DFT results

HSE06 + SOC gives p-type carriers in proustite Ag₃AsS₃ a 600 K Seebeck coefficient when doped to 1e+18 carriers per cubic centimeter of 507 uV/K, a 600 K Seebeck coefficient when doped to 1e+19 carriers per cubic centimeter of 311 uV/K and a 600 K Seebeck coefficient when doped to 1e+20 carriers per cubic centimeter of 134 uV/K.
r2SCAN meta-GGA predicts that the Zr₅CN₄(21-30) surface (P6₃/mmc, no. 194) has a vacuum work function of 2.77 eV.
HSE06 hybrid DFT gives In2Al2PAs3 (Cmm2) (-1.5% biaxial strain in the (001) plane) a maximum first-shell bond length around indium of 2.602 angstrom and a perpendicular strain ε_⊥ along the (001) normal of 1.519 %.
r2SCAN+rVV10 predicts that KLiZn₂Cl₆ (C2/c, no. 15) has a valence-band separation E_v1 − E_v2 of 0.00 eV.
HSE06 hybrid DFT gives Co₂MnSe₄ (C2/m, no. 12) a calculated band gap in one spin channel of 1.81 eV.
r2SCAN meta-GGA gives Sc₄IrAg₃ (P4/mmm, no. 123) a stiffness matrix element C11 of 115 GPa, a stiffness matrix element C12 of 105 GPa, a stiffness matrix element C13 of 90.7 GPa, a stiffness matrix element C33 of 123 GPa, a stiffness matrix element C44 of 55.2 GPa and a stiffness matrix element C66 of 43.2 GPa.
WC predicts that Cu2O3 (Fdd2) has an atomic volume of 9.5 Å^3/atom.
r2SCAN meta-GGA predicts that NiPd₃Sb₈ (R-3, no. 148) has a density of states at the Fermi level with spin-orbit coupling of 0.29 per eV per atom.
r2SCAN + SOC predicts that Sc₅TiCo₆ (Cmmm, no. 65) has a spin-only saturation magnetization μ₀M_s of 0.12 T.
r2SCAN+rVV10 shifted to the HSE06 gap gives In₂HfF₆ (C2/m, no. 12) a n(0) of 1.87, an optical dielectric constant of 3.51, a refractive index n (λ = 589 nm) of 1.97, a long-wavelength birefringence of 0.306, a Δn at 589 nm of 0.444 and an Abbe number of 10.
r2SCAN meta-GGA gives the Pd₃Se(111) surface (Cmcm, no. 63) an E_surf of 0.87 J/m².
r2SCAN with HSE06 band edges gives Ca₃SeS₂ (P-3m1, no. 164) a p-type doping limit above the VBM of -0.37 eV and an n-type doping limit below the CBM of -1.27 eV.
r2SCAN meta-GGA predicts that SrMgAg₂Sn₂ (P-3m1, no. 164) has a bare Drude plasma energy of 4.66 eV, a lowest unscreened intraband plasma energy over electric-field directions of 4.10 eV, a first (lowest) plasmon energy of 11.23 eV, an opaque-surface solar absorptance α_sol of 46 %, a T_vis of a 10 nm film of 37 % and a spectral width of the indefinite-permittivity range of 0.00 eV.
r2SCAN meta-GGA predicts that Ca₂AuZn (P2₁/m, no. 11) has a density of states at the Fermi level with spin-orbit coupling of 0.61 per eV per atom.
r2SCAN+rVV10 predicts that hexagonal LaCl3 (P63/m) (at 600 K) has a single-grain lattice thermal conductivity κ_l (a axis, 100 nm grain) of 0.98 W/m-K, a κ_L ∥ b (within one 100 nm grain) of 0.98 W/m-K and a c-axis κ_ph within one 100 nm crystallite of 1.6 W/m-K.
r2SCAN+U and HSE06 gives CoGaF5 (C2/c) an optical dielectric constant of 2.23, an ionic dielectric constant ε_ion of 9.11, a RI of 1.49, a refractive index anisotropy (Δn) of 0.017, a sub-gap reflectivity R of 0.039 and an electronic polarizability of 5.86 Å³ per formula unit.
r2SCAN meta-GGA gives Ca₃Hg (Pnma, no. 62) a density of states at the Fermi level with spin-orbit coupling of 0.90 per eV per atom.
LAK predicts that Mg2ScAl3O8 (R-3m) (remark: doubtful: it includes the strain energy of another functional's geometry) has a mixing enthalpy with respect to Fd-3m MgAl₂O₄ and Fd-3m MgSc₂O₄ of 44.71 meV/atom.
r2SCAN meta-GGA gives Mn₃Co (Cmcm, no. 63) an ε′(633 nm) of 9.3 and an optical dielectric constant (imaginary part, 633 nm) of 26.
r2SCAN meta-GGA gives ThFe₁₀Ge₂ (Immm, no. 71) a maximum local moment m_max of 2.87 μB, a saturation magnetic polarisation J_s of 1.61 T, an absolute value of the spin polarization at E_F of 46 % and an energy change from FM to the most stable non-FM ordering of 181 meV per magnetic atom.
r2SCAN+rVV10 gives C₁₀H₁₆BrCuN₄S₂ (C2/c, no. 15) a calculated energy band gap of 3.13 eV.
HSE06+BSE predicts that KMg₂F₅ (Immm, no. 71) (constrained to the KCd₂F₅ lattice) has a binding energy of the lowest Q = 0 exciton of 1.754 eV, a lowest bright exciton energy of 5.696 eV and a real part of the complex refractive index at 589 nm with excitonic effects of 1.429.
r2SCAN meta-GGA gives UIrSi3 (I4mm) a total magnetic moment per atom of 0.00 μB/atom. Experiment gives it a saturation moment per atom of 0.132 μB (single crystal, in a saturating field, along c, 2 K, magnetisation).
r2SCAN meta-GGA predicts that Ag6Zn2Ga (C2/c) has a mean Bader charge on silver atoms of -0.16 e, a mean Bader charge on zinc atoms of 0.33 e and a mean Bader charge on gallium atoms of 0.27 e.
r2SCAN meta-GGA gives Ta8Co (I4/mmm) (-2% biaxial strain in the (001) plane) a perpendicular strain ε_⊥ along the (001) normal of 2.200 %.
r2SCAN meta-GGA predicts that AlB₄N₅ (I-4m2, no. 119) (+1% [110] uniaxial strain) has a lowest zone-center optical phonon frequency (negative if imaginary) of 258.9 1/cm, a directionally averaged lattice thermal conductivity κ_L at 300 K of 232.6 W/m-K, an in-plane (⊥ c) lattice thermal conductivity at 300 K of 285.5 W/m-K and a directionally averaged lattice thermal conductivity at 300 K without isotope scattering of 272.7 W/m-K.
r2SCAN+U gives CaFeAs2O7 (P21/c) a B_0 of 65 GPa.
r2SCAN+rVV10 with HSE06 band edges gives AlO₂H(100) [Pnma] covered by BeAl₂O₄(100) [Pnma] a valence band offset (BeAl₂O₄ relative to AlO₂H) of 0.933 eV and a conduction band offset (BeAl₂O₄ relative to AlO₂H) of 1.49 eV.
r2SCAN meta-GGA gives the (110) surface of RuCoCu2 (P4/mmm) (3.5 Å film) (remark: doubtful) an E_surf of 2.02 J/m².
r2SCAN+rVV10 gives Y6Si2Te3S (C2/m) (remark: metallic, and in good metals electrons carry most of the heat) a ratio of bulk modulus to shear modulus of 1.55, a longitudinal sound velocity of 5.02 km/s, a shear wave velocity of 2.96 km/s, an average sound velocity of 3.28 km/s, a Debye temperature T_D of 328 K and an amorphous limit of the lattice thermal conductivity of 0.69 W/m-K.
r2SCAN meta-GGA predicts that La₄N₂Se₂S (C2/m, no. 12) has a percentage lattice strain Δa/a at 1% volume dilatation of 0.40, a percentage b-axis strain at 1% volumetric strain of 0.27 and a relative change in cell parameter c (%) for a relative volume change of 1% of 0.31.
r2SCAN+rVV10 predicts that C₆H₃N₃O₉ (P2₁, no. 4) has a mean C Bader volume of 7.7 Å3, a mean H Bader volume of 1.4 Å3, a mean O Bader volume of 15.3 Å3 and a mean N Bader volume of 7.0 Å3.